Calculated properties

BeCuAgGeTe4 [I-4]
functional: MACE-MPA-0 (machine-learned potential)
formation energy per atom: -0.15 eV per atom

CuAl3As2Se2 [P-4m2]
functional: r²SCAN
formation energy per atom: -0.68 eV per atom

HfTi2MoC2N2 [P1]
functional: PET-OMat-S (machine-learned potential)
formation energy per atom: -1.07 eV per atom

Ca3ScAlSb4 [P-43n]
functional: r²SCAN
formation energy per atom: -0.98 eV per atom

Sn4S5 [I4/m]
functional: r2SCAN+rVV10
formation energy per atom: -0.42 eV per atom

Mn2Pd3Al [P4mm]
functional: mBEEF
remark: doubtful: it includes the strain energy of another functional's geometry
formation energy per atom: -0.55 eV per atom

Bi2ZnZrO6 [Pba2]
functional: r2SCAN+rVV10
formation energy per atom: -2.09 eV per atom

ordered CdSe0.25S0.75 [P-43m]
functional: r²SCAN
formation energy per atom: -0.79 eV per atom

RhCu4Zn5 [P4/mmm]
functional: GGA-PBEsol
formation energy per atom: -0.17 eV per atom

B2 IrAl [Pm-3m]
functional: MACE-MPA-0 (a learned potential that was trained on PBE), at its own relaxed structure and not DFT's
formation energy per atom: -0.96 eV per atom
expt.: formation enthalpy = -185 kJ/mol (by direct synthesis calorimetry)

Rh4Zn3As [Im-3m]
functional: r²SCAN
formation energy per atom: -0.48 eV per atom

huntite (CaMg3(CO3)4)
functional: r²SCAN
formation energy per atom: -2.26 eV per atom
expt.: formation enthalpy = -4529.6 kJ/mol, or -2.3473 eV/atom (huntite, 298.15 K)